1. LaPtSb in P63/mmc, no. 194: SevenNet-0 (machine-learned potential) (remark: without LO-TO splitting) top zone-centre optical mode 181 cm⁻¹
2. CsGa2H3P2O10 in P21/c, no. 14: r²SCAN distance to the convex hull 0.0 meV/atom, cohesive energy (E_coh) 4.75 eV/atom, mass per unit volume 3.80 g/cm3
3. In6WO12 in R-3, no. 148, (11-20) in-plane biaxial strain of -0.75%: r²SCAN mean atomic volume 12.3 Å³/atom; vs measured: unstrained In6WO12 (R-3): volume 12.19 Å³/atom (diffraction)
4. HfZrO4 (HZO) in Pc, no. 7, complex of the O vacancy and the Zr vacancy, ordered alloy: r²SCAN (remark: v_O–v_Zr(-6) may not be converged) metastable transition level ε(-5/-6) measured from the VBM 4.66 eV
5. MgCdS2 in P4/mmm, no. 123, with the lattice vectors of MgCdSe2: HSE calculated electronic band gap 1.20 eV
6. Nb2Ni3S8 in Pbam, no. 55: r²SCAN static dielectric constant κ 15.6
7. AuSbAs2 in C2/m: r²SCAN reflectance at 450 nm 59 %, reflectance at 550 nm 62 %, reflectance at 633 nm 62 %, reflectance at 650 nm 63 %
8. PdPt2AuO6 in Cmmm, no. 65: r²SCAN number of 2p electrons per oxygen atom in filled states 4.9, occupied O 2p band centre relative to EF -5.02 eV